## Sc11Ir4Ga9 (Cmmm)
r²SCAN results
energy above hull: 37 meV/atom
cohesive energy: 4.90 eV/atom
states at Fermi level: 0.45 per eV per atom
unenhanced Sommerfeld coefficient: 25.7 mJ/(mol K²)
density: 7.15 g/cm³
formation energy with spin-orbit coupling: -0.794 eV/atom

## La3Au8Sn3 (C2/m)
r²SCAN results
energy above hull: 11 meV/atom
cohesive energy: 4.19 eV/atom
states at Fermi level: 0.38 per eV per atom
unenhanced Sommerfeld coefficient: 12.6 mJ/(mol K²)
density: 12.14 g/cm³
formation energy with spin-orbit coupling: -0.703 eV/atom

## Pd3Pt2Sn2 (C2/m)
r²SCAN results
energy above hull: 77 meV/atom
cohesive energy: 4.73 eV/atom
states at Fermi level: 0.37 per eV per atom
unenhanced Sommerfeld coefficient: 6.02 mJ/(mol K²)
density: 13.43 g/cm³
formation energy with spin-orbit coupling: -0.396 eV/atom

## TaP2Se6 (R3)
r2SCAN+rVV10 results
energy above hull: 54 meV/atom
cohesive energy: 3.84 eV/atom
states at Fermi level: 0.37 per eV per atom
unenhanced Sommerfeld coefficient: 7.92 mJ/(mol K²)
density: 5.32 g/cm³
formation energy with spin-orbit coupling: -0.323 eV/atom

## IrPt2 (I4/mmm)
r²SCAN results
energy above hull: 82 meV/atom
cohesive energy: 6.08 eV/atom
states at Fermi level: 1.74 per eV per atom
unenhanced Sommerfeld coefficient: 12.27 mJ/(mol K²)
density: 21.58 g/cm³
formation energy with spin-orbit coupling: 0.077 eV/atom

## Ca4RhGe (C2/c)
r²SCAN results
energy above hull: 48 meV/atom
cohesive energy: 3.44 eV/atom
states at Fermi level: 0.48 per eV per atom
unenhanced Sommerfeld coefficient: 6.78 mJ/(mol K²)
density: 3.29 g/cm³

## Nb6InSn (Pm-3)
r²SCAN results
energy above hull: 20 meV/atom
cohesive energy: 5.67 eV/atom
states at Fermi level: 1.49 per eV per atom
unenhanced Sommerfeld coefficient: 28.00 mJ/(mol K²)
density: 8.79 g/cm³
formation energy with spin-orbit coupling: -0.138 eV/atom

## Ba8SrGa2 (C2/m)
r²SCAN results
energy above hull: 41 meV/atom
cohesive energy: 2.32 eV/atom
states at Fermi level: 0.71 per eV per atom
unenhanced Sommerfeld coefficient: 18.5 mJ/(mol K²)
density: 3.90 g/cm³

## LaPd4Cu (P-6m2)
r²SCAN results
energy above hull: 41 meV/atom
cohesive energy: 4.60 eV/atom
states at Fermi level: 0.45 per eV per atom
unenhanced Sommerfeld coefficient: 6.36 mJ/(mol K²)
density: 9.70 g/cm³

## Y5NiAg4 (P4/mmm)
r²SCAN results
energy above hull: 21 meV/atom
cohesive energy: 3.99 eV/atom
states at Fermi level: 0.63 per eV per atom
unenhanced Sommerfeld coefficient: 14.8 mJ/(mol K²)
density: 6.79 g/cm³

## Fe2PdPt3 (Fddd)
r²SCAN results
energy above hull: 41 meV/atom
cohesive energy: 5.33 eV/atom
states at Fermi level: 0.53 per eV per atom
unenhanced Sommerfeld coefficient: 7.56 mJ/(mol K²)
density: 15.43 g/cm³
formation energy with spin-orbit coupling: -0.235 eV/atom

## UNi4Sn (F-43m)
r²SCAN results
energy above hull: 31 meV/atom
cohesive energy: 4.78 eV/atom
states at Fermi level: 0.89 per eV per atom
unenhanced Sommerfeld coefficient: 12.60 mJ/(mol K²)
density: 11.39 g/cm³
formation energy with spin-orbit coupling: -0.244 eV/atom

## Sr3Rh4Sn4 (I-43m)
r²SCAN results
energy above hull: 0.0 meV/atom
cohesive energy: 4.36 eV/atom
states at Fermi level: 0.45 per eV per atom
unenhanced Sommerfeld coefficient: 11.6 mJ/(mol K²)
density: 7.15 g/cm³
formation energy with spin-orbit coupling: -0.703 eV/atom

## CaNi2As2 (P4/nmm)
r²SCAN results
energy above hull: 9 meV/atom
cohesive energy: 4.14 eV/atom
states at Fermi level: 0.57 per eV per atom
unenhanced Sommerfeld coefficient: 6.70 mJ/(mol K²)
density: 6.31 g/cm³
experiment: CaNi2As2 (I4/mmm): Sommerfeld coefficient 9.3 mJ/(mol K²) (from 2 to 10 K, from the heat capacity, on a single crystal)

## TaCu2Au3 (P4/mmm)
r²SCAN results
energy above hull: 39 meV/atom
cohesive energy: 4.38 eV/atom
states at Fermi level: 0.49 per eV per atom
unenhanced Sommerfeld coefficient: 6.96 mJ/(mol K²)
density: 16.11 g/cm³
formation energy with spin-orbit coupling: -0.066 eV/atom

## CuZnAs (F-43m)
r²SCAN results
energy above hull: 88 meV/atom
cohesive energy: 2.81 eV/atom
states at Fermi level: 0.23 per eV per atom
unenhanced Sommerfeld coefficient: 1.62 mJ/(mol K²)
density: 7.08 g/cm³

## BaIrIn3 (Pnma)
r²SCAN results
energy above hull: 23 meV/atom
cohesive energy: 3.74 eV/atom
states at Fermi level: 0.54 per eV per atom
unenhanced Sommerfeld coefficient: 6.30 mJ/(mol K²)
density: 8.63 g/cm³
formation energy with spin-orbit coupling: -0.468 eV/atom

## NiAuZn (I4mm)
r²SCAN results
energy above hull: 65 meV/atom
cohesive energy: 3.30 eV/atom
states at Fermi level: 0.37 per eV per atom
unenhanced Sommerfeld coefficient: 2.64 mJ/(mol K²)
density: 12.97 g/cm³
formation energy with spin-orbit coupling: -0.124 eV/atom

## BaCo2N2 (I4/mcm)
r²SCAN results
energy above hull: 36 meV/atom
cohesive energy: 4.59 eV/atom
states at Fermi level: 0.21 per eV per atom
unenhanced Sommerfeld coefficient: 2.45 mJ/(mol K²)
density: 5.73 g/cm³

## YPtAl (P21/m)
r²SCAN results
energy above hull: 26 meV/atom
cohesive energy: 5.68 eV/atom
states at Fermi level: 0.54 per eV per atom
unenhanced Sommerfeld coefficient: 3.84 mJ/(mol K²)
density: 8.75 g/cm³
formation energy with spin-orbit coupling: -1.210 eV/atom

## IrPd3In4 (P4/mmm)
r²SCAN results
energy above hull: 34 meV/atom
cohesive energy: 4.08 eV/atom
states at Fermi level: 0.28 per eV per atom
unenhanced Sommerfeld coefficient: 5.28 mJ/(mol K²)
density: 11.69 g/cm³
formation energy with spin-orbit coupling: -0.447 eV/atom

## PaTe2I2 (C2/m)
r2SCAN+rVV10 results
energy above hull: 0.0 meV/atom
cohesive energy: 3.88 eV/atom
states at Fermi level: 0.19 per eV per atom
unenhanced Sommerfeld coefficient: 2.20 mJ/(mol K²)
density: 6.44 g/cm³
formation energy with spin-orbit coupling: -0.921 eV/atom

## Pd8Sn2Te (I4/mmm)
r²SCAN results
energy above hull: 26 meV/atom
cohesive energy: 4.21 eV/atom
states at Fermi level: 0.40 per eV per atom
unenhanced Sommerfeld coefficient: 10.3 mJ/(mol K²)
density: 10.79 g/cm³
formation energy with spin-orbit coupling: -0.423 eV/atom

## Ba2Pd5Ga3 (Ibam)
r²SCAN results
energy above hull: 79 meV/atom
cohesive energy: 3.99 eV/atom
states at Fermi level: 0.38 per eV per atom
unenhanced Sommerfeld coefficient: 9.0 mJ/(mol K²)
density: 7.96 g/cm³